Ce$_{2}$NiO$_{2}$Se$_{2}$ (space group P-4m2) by r2SCAN => ε′(633 nm) 2.4, ε$_{2}$ at 633 nm 5.8
MgO (space group Fm-3m) by r2SCAN, Reuss's bound at 300 K => K$_{0}$ 158 GPa; vs experimental value: bulk modulus = 160 GPa (cubic)
Ca2SiO4 (space group Fddd), no spin by r2SCAN => average volume per atom 13 A^3/atom; vs experimental value: Ca2SiO4 (P21/c): volume = 12.32 Å³/atom (diffraction)
TaSeS (space group P2/m), same cell size and shape as PtSeS by rVV10 => lowest zone-centre optic mode frequency (negative when imaginary) 32.90 cm⁻¹
C$_{2}$F$_{4}$ (space group P2$_{1}$/c), at 2 GPa by HSE06+D3 => average volume per atom 11 A^3/atom
C12H24CaCl2N6O7 (space group C2) by r2SCAN+rVV10 shifted to the HSE06 gap => refractive index n (λ → ∞) 1.64, clamped-ion dielectric permittivity ε(∞) 2.68, refractive index n (λ = 589 nm) 1.66, long-wavelength birefringence 0.126, birefringence (λ = 589 nm) 0.135, Abbe number (ν$_{d}$) 44
TiRuRhTl (space group F-43m) by LDA => average volume per atom 15 A^3/atom
davidlloydite (Zn$_{3}$(AsO$_{4}$)$_{2}$·4H$_{2}$O) by r2SCAN => elastic stiffness constant C$_{44}$ 20.4 GPa, elastic stiffness constant C$_{55}$ 26.5 GPa, elastic stiffness constant C$_{66}$ 17.6 GPa, elastic stiffness constant C$_{14}$ -1.1 GPa, elastic stiffness constant C$_{15}$ 10.3 GPa, elastic stiffness constant C$_{16}$ -5.0 GPa
Na$_{4}$PuO$_{4}$(OH)$_{3}$·2H$_{2}$O (space group P-1) by r2SCAN+U => volume magnetization μ$_{0M}$ 0.051 T
K$_{4}$CeDy$_{3}$S$_{8}$ (space group R-3m) by r2SCAN+rVV10 => VB1–VB2 splitting in the spin channel of the VBM 2.04 eV, absolute VBM↑–VBM↓ separation 2.01 eV
SbO2At (space group Cmcm), +2% biaxial strain in the (001) plane, other dimensions held by optB88-vdW (remark: doubtful: it relaxed to a cell whose proportions differ from the given one's by over 8%) => density of states within about 0.2 eV of the Fermi energy 0.640 states/eV per atom, E$_{strained}$ − E$_{unstrained}$ 5.689 meV/atom, mean in-plane stress (negative in compression) 1.865 GPa
Ba$_{2}$BiSbO$_{6}$(01-12) with a NaBr(100) overlayer by r2SCAN+rVV10 => shortest distance across the interface 2.25 Å
Ag$_{2}$PdPt$_{3}$S$_{8}$ (space group P2/m) by r2SCAN => mean atoms-in-molecules (AIM) basin volume for Ag 20.4 Å^3, mean atoms-in-molecules (AIM) basin volume for Pd 14.3 Å^3, mean atoms-in-molecules (AIM) basin volume for Pt 17.3 Å^3, mean atoms-in-molecules (AIM) basin volume for S 20.6 Å^3
TaNb$_{14}$Mo (space group P4/mmm) by r2SCAN => interband contribution to ε$_{2}$ at 0.5 eV 29, interband contribution to ε$_{2}$ at 0.75 eV 10, interband contribution to ε$_{2}$ at 1 eV 9.0, interband contribution to ε$_{2}$ at 1.25 eV 12, interband contribution to ε$_{2}$ at 1.5 eV 15, interband contribution to ε$_{2}$ at 2 eV 19
Cd2ICl3 (space group Cm) by r2SCAN+rVV10 => ρ 4.508 g/cm³, mean NN distance 2.691 Å, lattice constant a 25.26 Å, unit-cell edge length b 3.972 Å, c 6.759 Å, angle β between the conventional lattice vectors a and c 95.59 deg
C$_{3}$H$_{3}$CuN$_{2}$ (space group P2$_{1}$/c) by r2SCAN+rVV10 => average volume per atom 12 A^3/atom; vs experimental value: volume = 11.40 Å³/atom (294 K, diffraction)